Simulation summary

Crystal, Symmetry, Case, Theory, Remark, Result, measured
LuH2, Fm-3m, lattice fixed to that of ScH2, DFT (r2SCAN), -, room-temperature resistivity 10.5 μΩ-cm, "unstrained LuH2 (cubic fluorite, Fm-3m): resistivity = 9.3 μΩ cm (295 K, four-probe resistivity)"
CeCo5P3, P4/mmm, -, DFT (r2SCAN), -, density 7.50 g/cm³; atomization energy per atom 4.80 eV atom⁻¹; electronic DOS g(EF) 0.43 per eV per atom, -
Er2Al3C4, P63/mmc, -, DFT (r2SCAN), -, bulk modulus 164 GPa, -
tetragonal SrTiO3, I4/mcm, "+1.5% biaxial strain in (001), no Poisson relaxation", PET-OMat-S (machine-learned potential), -, lowest zone-center optical phonon frequency (negative if imaginary) -203.2 cm^-1, -
GaAlNP, P3m1, "neutral vacancy on the N sublattice (VN) (next to 4 Al), -1% biaxial epitaxial strain on (0001) (ordered-phase indexing), 32-atom simulation cell, elemental phases as reference", SevenNet-0+D3(BJ) (machine-learned potential), -, formation enthalpy 4.54 eV, -
LaAuSi, P63/mmc, -, DFT (r2SCAN), -, density 8.60 g/cm³; atomization energy per atom 4.94 eV atom⁻¹; electronic DOS g(EF) 0.505 per eV per atom, -
MgSnI4, P-31m, -, r2SCAN+rVV10, -, density 4.79 g/cm³; E_compound − E_competing phases 11 meV atom⁻¹; atomization energy per atom 2.71 eV atom⁻¹, -
LiSi6S, R-3m, -, "a calculation of masses (PBEsol's bands fitted to HSE06's, without spin-orbit coupling)", -, assured electron DOS mass mde calculated with the HSE06 hybrid functional 2.07 m_0, -
RbAgSe, P4/nmm, -, DFT (r2SCAN), -, formation energy -0.78 eV atom⁻¹, -
Sr2CuSbI2, R3m, -, r2SCAN+rVV10, -, density 4.89 g/cm³; E_compound − E_competing phases 50 meV atom⁻¹; atomization energy per atom 3.62 eV atom⁻¹, -
ZnIn2, Fm-3m, -, DFT (r2SCAN), without LO-TO splitting, ω_max(Γ) 137 cm^-1, -
Mo2GeSi, Fm-3m, lattice fixed to that of Ru2GeSi, DFT (PBE), -, density of states within about 0.2 eV of the Fermi energy 1.025 states/eV per atom; Fermi velocity averaged over the Fermi surface 4.783 10⁵ m/s; highest spin moment of any atom 0.000 μB, -
BAsO3, Cc, -, hybrid DFT (HSE06), -, "calculated smallest direct band-gap energy Eg,dir 6.31 eV", -
AuI, P42/ncm, -, hybrid DFT (HSE06), -, "calculated smallest direct band-gap energy Eg,dir 2.82 eV", -
InGaAl2O6, P-3m1, "Sn dopant on an Al site (SnAl), sublattice concentration 1/8", DFT (PBEsol), -, unit cell dimension a 3.209 angstrom; c-axis lattice parameter 11.92 angstrom; mean dopant–neighbour distance over the 5 closest atoms 2.030 angstrom; volumetric strain based on volume per atom 3.695 %, -
CaTmBC2, I4mm, -, DFT (r2SCAN), -, formation energy -0.45 eV atom⁻¹, -
KBOF2, P21/c, -, "r2SCAN, of the electrons alone, at long wavelengths", -, refractive index anisotropy (Δn) 0.010; n 1.424, -
Li2BaSrP2, P-3m1, -, DFT (r2SCAN), -, density 3.48 g/cm³; E_compound − E_competing phases 1 meV atom⁻¹; atomization energy per atom 3.42 eV atom⁻¹, -
Th3PbN, Pm-3m, -, DFT (r2SCAN), -, formation energy -0.81 eV atom⁻¹, -
rock-salt TiC, Fm-3m, (001) in-plane biaxial strain of +0.8%, DFT (PBEsol), -, density 4.965 g/cm³; ⟨dNN⟩ 2.139 angstrom; smallest first-neighbour distance of carbon 2.139 angstrom; longest C bond length in the first coordination shell 2.164 angstrom; ε⊥ (normal to the (001) plane) -0.364 %, unstrained TiC (Fm-3m): density = 4.8 g/cm³
CdHg4Se5, I-4m2, "(1 0 0) facet, film thickness 8.9 Å", r2SCAN+D3(BJ), -, surface electron affinity χ 4.78 eV, -
Zr3SiO8, I-42m, -, DFT (r2SCAN), -, electronic contribution to the dielectric constant from r2SCAN 4.62, -
KCaCO3F, P-6m2, "-3.6% biaxial strain in (0001), no Poisson relaxation", PBE+D3, -, calculated band gap 4.62 eV, -
naquite (FeSi), -, P = 3 GPa, optB88-vdW, -, calculated minimum vertical band gap 0.216 eV, "FeSi (cubic FeSi (B20), P213) at ambient pressure: smallest direct gap = 0.07 eV (single crystal, 7 K, spectroscopic ellipsometry)"
MgMn19O20, C2/m, -, r2SCAN+U, -, formation energy -2.02 eV atom⁻¹, -
Y2BeN2S, R-3m, -, DFT (r2SCAN), -, density 4.02 g/cm³; atomization energy per atom 5.93 eV atom⁻¹, -
brucite MgH2O2, -, -, PBE0@PBE, -, calculated band gap 7.29 eV, -
InGaS2, I4/mcm, -, rev-vdW-DF2, -, calculated band gap 0.50 eV, -
Mg2ScCr3O8, C2, -, r2SCAN+U, -, density 4.17 g/cm³; E_compound − E_competing phases 20 meV atom⁻¹, -
Na2BaH3I, I4mm, -, the Bethe-Salpeter equation (on r2SCAN's bands), -, Bethe-Salpeter binding energy Eb of the first singlet exciton 0.778 eV; energy of the first bright exciton relative to the lowest singlet exciton 0.000 meV; total oscillator strength density of the lowest-lying bright exciton 2.21 per nm³; oscillator strength of the first bright exciton along its strongest polarization direction 3.3 per nm³; singlet–triplet energy gap ΔEST 239.6 meV, -
Li3VS4, P-43m, -, r2SCAN+rVV10, -, V/N 25.3 Å3/atom, -
TlWCl6, Cm, -, DFT (r2SCAN), -, formation energy -1.12 eV atom⁻¹, -